Computed values

r²SCAN predicts that TiTa$_{2}$B$_{6}$ (P6/mmm) has a unscreened plasma energy of free electrons of 7.64 eV, a least unscreened plasma energy over polarisations of 7.54 eV, a lowest plasmon of 23.60 eV, a plasmonic quality −ε1/ε2 at 633 nm of 0.60, a sunlight absorbed by an opaque piece of 31 % and a daylight through a 10 nm film of 30 %. r2SCAN + spin-orbit coupling predicts that Mn(BH$_{4}$)$_{2}$ (P$\bar{4}$n2) has a magnetic anisotropy energy of -0.016 meV per magnetic atom. r2SCAN+rVV10 gives PuSn$_{2}$Sb (P4/mmm) a colour CIELAB (L*) of 86, a colour CIELAB (a*) of 0.00, a colour CIELAB (b*) of 6 and a colour CIELAB (C*) of 6. r²SCAN predicts that LaMgRh$_{2}$Ga$_{2}$ (P$\bar{3}$m1) has an electrons per atom (filled shells, Ga 4s) of 1.2, a band centre from the Fermi level (filled shells, Ga 4s) of -6.76 eV, an electrons per atom (filled shells, Ga 4p) of 2.2 and a band centre from the Fermi level (filled shells, Ga 4p) of -2.75 eV. r²SCAN gives Sr$_{4}$Zr$_{4}$O$_{11}$ (Pm) a vibrational free energy (50 K) of 53 meV/atom, a vibrational free energy (100 K) of 51 meV/atom, a vibrational free energy (200 K) of 38 meV/atom, a vibrational free energy (298 K) of 17 meV/atom, a vibrational free energy (600 K) of -86 meV/atom and a vibrational free energy (1000 K) of -279 meV/atom. r2SCAN+U gives SrV$_{2}$SbO$_{8}$ (C2/m) a mean Bader basin volume (Sr) of 18.1 Å³, a mean Bader basin volume (V) of 7.8 Å³, a mean Bader basin volume (Sb) of 10.2 Å³ and a mean Bader basin volume (O) of 16.8 Å³. r2SCAN+rVV10 predicts that Bi(0001)/YVO$_{4}$(100) (zircon type) has a spacing of 2.48 Å. r2SCAN+rVV10 predicts that Na$_{4}$Sc$_{3}$AlTe$_{8}$ (R$\bar{3}$m) has a formation energy of -1.23 eV per atom. r2SCAN and r2SCAN+rVV10 predicts that Ag$_{2}$CdSiTe$_{3}$S (Cm) has a static dielectric constant of 11.2. r2SCAN and HSE06 gives La$_{15}$GdO$_{24}$ (C2) an elastic constant (C11) of 181 GPa, an elastic constant (C12) of 96.2 GPa, an elastic constant (C13) of 81.9 GPa, an elastic constant (C22) of 165 GPa, an elastic constant (C23) of 98.0 GPa and an elastic constant (C33) of 183 GPa. r2SCAN+rVV10 predicts that C$_{22}$H$_{17}$N (C2) has a volume of 9.3 Å³ per atom. Measurements on it find a volume of 9.67 Å³/atom (133 K, diffraction). Meep, on r2SCAN gives Ba2UN3 (C2/c) (gap: HSE06, wavelength: 193, period: 100, width: 30, height: 150) a wire-grid extinction ratio at 193 nm of 41.4 dB and a wire-grid transmittance at 193 nm of 28 %. GGA-PBEsol predicts that KNa$_{2}$CaH$_{5}$ (Immm) has a mean electron effective mass of 0.64 electron masses. r2SCAN+U predicts that AgCoPO4 (I-4) has a mean Bader charge (Ag) of 0.71 e, a mean Bader charge (Co) of 1.44 e, a mean Bader charge (P) of 3.87 e and a mean Bader charge (O) of -1.50 e. r2SCAN+rVV10 predicts that Sr$_{4}$P$_{2}$O(001) on Ge(111) has a work of separation of 1.11 J/m², a shortest distance across of 2.50 Å and an interface dipole of -2.20 eV. r²SCAN gives LaAgOTe (P4/nmm) an electrons per atom (filled shells, O 2p) of 4.7, a band centre from the valence band top (filled shells, O 2p) of -3.63 eV, an electrons per atom (filled shells, Te 5s) of 1.8, a band centre from the valence band top (filled shells, Te 5s) of -11.10 eV, an electrons per atom (filled shells, Te 5p) of 4.8 and a band centre from the valence band top (filled shells, Te 5p) of -2.45 eV. r2SCAN shifted to the HSE06 gap predicts that Li3Nb4O12 (P1) has a refractive index at 589 nm (at 61° from c) of 2.35, a refractive index at 589 nm (at 47° from b) of 2.36 and a refractive index at 589 nm (at 31° from a) of 2.57. r2SCAN+D4 gives Li$_{6}$BiTe$_{2}$ (11$\bar{2}$1) (P$\bar{3}$m1) a surface energy of 0.33 J/m². r²SCAN gives Y3Ga4 (Immm) a shear modulus of 54 GPa and a Young's modulus of 130 GPa. r2SCAN+D4 gives As$_{2}$SeS$_{2}$ (P2$_{1}$/c) a density of 3.97 g/cm³ and an energy above competing phases of 20 meV/atom. r2SCAN+DMFT at 600 K with no U on the anions, paramagnetic, at long wavelengths predicts that α-VO(SO$_{4}$) (P4/n) has a long-wave refractive index by DMFT of 1.94. As measured, VO(SO4) (phase not stated) has a refractive index of 1.778 (at 589 nm, middle principal value). r²SCAN gives MnRh$_{4}$Sn$_{2}$ (R$\bar{3}$m) a mean Bader charge (Mn) of 0.88 e, a mean Bader charge (Rh) of -0.59 e and a mean Bader charge (Sn) of 0.73 e. r²SCAN gives α-cristobalite SiO2 (P41212) a bulk modulus of 15 GPa. Experimentally, it has a bulk modulus of 16.4 GPa (Hill average of Brillouin-scattering elastic constants). r2SCAN with HSE06 band edges gives H in an interstitial position in SrTiO$_{3}$ (Imma) (growth conditions giving the lowest defect formation energy) (remark: By its imaginary polar vibration the perfect crystal would distort at 0 K, and these numbers are for the undistorted form) a formation energy with Fermi level at valence band top (charge +1) of -1.22 eV and a formation energy with Fermi level at valence band top (charge 0) of 2.17 eV.